First-principles data

crystal  symmetry  system  method  remark  top zone-centre optical mode [cm^-1]  experimental value
Cs2PbO2  #2  -  r2SCAN+rVV10  without LO-TO splitting  504  -
Sr2CaWO6  #59  -  r2SCAN meta-GGA  has imaginary modes; without LO-TO splitting  874  Sr2CaWO6 (P21/c): highest zone-centre phonon = 818 cm⁻¹ (powder, Raman)
BiInS2  R-3m  -  r2SCAN+rVV10  without LO-TO splitting  212  -
cubic Laves phase ScNi2  -  -  r2SCAN meta-GGA  without LO-TO splitting  331  -
AgZnIn2  #38  -  PET-OMat-S (machine-learned potential)  without LO-TO splitting  156  -
LiCaCoH6  #216  -  DFT-LDA  without LO-TO splitting  1916  -
RbAlIn2Cl6  R3  -  DFT (PBEsol)  without LO-TO splitting  327  -
HfNb3C2N2  Pmmm  -  DFT (PBEsol)  without LO-TO splitting  665  -
MgRh2PdB  #123  -  AM05  without LO-TO splitting  579  -
SrGeTeO6  #149  -  r2SCAN meta-GGA  without LO-TO splitting  715  -
SrCaPt3Zn  R3m  at 5 GPa  r2SCAN meta-GGA  without LO-TO splitting  242  -
Cd3Zn2Se2Te3  #160  -0.75% biaxial strain in the (0001) plane  HSE06 hybrid DFT  without LO-TO splitting  218  -
hafnium(IV) oxide  #137  +2% uniaxial strain along [110]  DFT (PBEsol)  without LO-TO splitting  649  unstrained HfO2 (monoclinic, P21/c): highest zone-centre phonon = 774 cm⁻¹ (highest Raman-active mode, Raman spectroscopy)
BaSb  #189  -  r2SCAN+rVV10  without LO-TO splitting  169  -
PbZnTe2  #160  +2% biaxial strain in the (0001) plane, other dimensions held  HSE06+D3  without LO-TO splitting  205  -
L21 Fe2VSn  -  -  r2SCAN meta-GGA  without LO-TO splitting  235  -
Sr4ZrN4  #2  -  r2SCAN meta-GGA  without LO-TO splitting  662  -
scheelite strontium tungsten oxide  #88  -  PET-OMAD, harmonic, on a structure that the potential relaxed and DFT didn't  without LO-TO splitting  906  highest zone-centre phonon = 921 cm⁻¹ (room-temperature Raman scattering)
Ti6Nb4CoPd  #139  +0.5% biaxial strain in the (110) plane  r2SCAN meta-GGA  without LO-TO splitting  267  -
CaCuSb  #194  -  r2SCAN meta-GGA  without LO-TO splitting  224  -
CaMoSe4  #88  -  PET-OMAD-S (machine-learned potential)  without LO-TO splitting  343  -
Sc2HfO4  #65  -  SevenNet-0 (machine-learned potential)  without LO-TO splitting  447  -
Mg2H2O3  #164  -2% uniaxial strain along [11-20]  r2SCAN+D3(BJ)  without LO-TO splitting  3893  -
Ta2WO8  #8  +0.75% biaxial strain in the (001) plane  r2SCAN meta-GGA  without LO-TO splitting  970  -